Compound & Space group & System & Theory & Remark & Result & experimental value \\
\hline
Mg$_{2}$ZnCdSe$_{4}$ & Cm & +1% biaxial strain in the (010) plane & PBEsol & - & frequency of the lowest Γ-point optical mode (negative values denote imaginary frequencies) 43.25 1/cm; average ε$_{∞}$ 5.982; isotropically averaged refractive index n(λ → ∞) 2.446 & - \\
Sb3GaS4Te2 & Cm & - & r2SCAN & - & ΔE$_{f}$ -0.19 eV atom⁻¹ & - \\
Ag$_{2}$Cu$_{2}$TiTe$_{4}$ & I$\bar{4}$2m & +1.5% biaxial strain in the (001) plane & r²SCAN0 & - & calculated band gap 2.43 eV & - \\
PrVO$_{4}$ & I4$_{1}$/amd & - & r2SCAN & - & mean vibrational wavenumber of the Pr sublattice 144 1/cm; mean vibrational wavenumber of the V sublattice 429 1/cm; mean vibrational wavenumber of the O sublattice 423 1/cm & - \\
Sr$_{7}$Ge$_{3}$ & P6$_{3}$mc & - & r2SCAN & - & Sr–Ge nearest-neighbor distance 3.14 Å & - \\
Cu6Al & R-3m & (11-20) surface, 6.5 Å film & HSE06 & doubtful: it includes the strain energy of another functional's geometry & surface energy γ 1.29 J/m² & - \\
Co$_{4}$PtAl$_{5}$ & P4/mmm & +1.12% shear strain between [110] and [001] & r2SCAN & - & mean distance to the closest neighbouring atom 2.460 Å; minimum first-shell distance around Pt 2.660 Å; longest Pt–X distance (X = first-shell neighbor) 2.805 Å & - \\
C$_{12}$H$_{8}$N$_{2}$O$_{4}$Se & C2/c & - & r²SCAN+rVV10 & - & electron effective mass at 4° from [101] 1.6 m₀; effective mass m$_{n}$* for electrons 21° away from the a axis 18 m₀; b-axis electron effective mass 35 m₀ & - \\
CuAg$_{2}$Sn$_{3}$Sb$_{3}$ & R3 & - & rVV10 & doubtful: it relaxed to a cell whose proportions differ from the given one's by over 8% & ΔE$_{f}$ 0.10 eV atom⁻¹ & - \\
NaTi$_{2}$V$_{3}$O$_{12}$ & R$\bar{3}$c & - & r2SCAN & - & calculated direct band gap 2.70 eV & - \\
NaCa$_{2}$GdFe$_{4}$Ti$_{8}$O$_{24}$ & Pmm2 & - & HSE06, on the structure from r²SCAN+U, of the electrons alone, at long wavelengths & - & Δn 0.158; refraction index 2.354 & - \\
YNbNi & Pmmn & - & r2SCAN & - & yttrium electric field gradient (V$_{zz}$) 8.61 ×10²¹ V/m²; quadrupole asymmetry parameter for yttrium 0.00; niobium electric field gradient (V$_{zz}$) 5.36 ×10²¹ V/m²; quadrupole asymmetry parameter for niobium 0.09; size of the Nb NMR quadrupolar coupling C$_{Q}$ 41.5 MHz; highest zero-field quadrupole resonance frequency of the Nb nuclei 6.91 MHz & - \\
Hf$_{4}$SnS$_{9}$Se & P3m1 & at 4 GPa & r²SCAN+D3(BJ) & - & mean atomic volume 20.7 A^3/atom & - \\
Sr2SnO4 & P42/ncm & Sn 3d5/2 core level & HSE06 & - & binding energy below the valence band edge 480.67 eV & - \\
SbSBr & P3m1 & on the lattice of InSBr & r²SCAN+rVV10 & - & calculated band gap 1.38 eV & unstrained SbSBr (Pnma): band gap = 2.22 eV \\
NaAsS$_{2}$ & P2$_{1}$/c & hole carriers & HSE06 with spin–orbit coupling & - & maximum power factor per unit relaxation time (PF/τ) for Seebeck magnitudes ≥ 100 μV/K at 300 K 8.8 ×10¹⁰ W/(m K² s) & - \\
Sr$_{2}$Ni & C2/m & - & r²SCAN+rVV10 & - & energy above the convex hull 110 meV/atom; cohesive energy 2.84 eV atom⁻¹; crystal density 3.69 g/cc & - \\
CaAcAgTe$_{3}$ & P2$_{1}$/m & - & r²SCAN+rVV10 & - & ΔE$_{f}$ -1.47 eV atom⁻¹ & - \\
FeWO4Cl & P4/nmm & sheet, 2 layers & PBEsol+U & not the ground state & magnetic moment per atom 0.71 Bohr magnetons per atom & - \\
SrAg$_{5}$ (10$\bar{1}$0) deposited on Sr$_{3}$P$_{4}$ (100), coincidence cell 3 & - & - & r²SCAN+rVV10 with HSE06 band edges & this method failed a lab check: a barrier's change between two metals on one substrate & n-type SBH 0.133 eV; p-type SBH 1.37 eV & - \\
AlSiSe & R$\bar{3}$m & - & r²SCAN+rVV10 & - & ΔE$_{f}$ -0.57 eV atom⁻¹ & - \\
Ag3VSe4 & Pmn21 & - & r²SCAN+rVV10 & - & ΔE$_{f}$ -0.34 eV atom⁻¹ & - \\
BaZnOS & Cmcm & on the r2SCAN structure & QSGW & - & calculated band gap 4.86 eV & optical gap = 3.9 eV (give or take 0.3, at an unstated temperature, by diffuse-reflectance spectroscopy) \\
Zn2SiGeP3Sb & P1 & - & PBEsol & doubtful & static dielectric constant 15.4 & - \\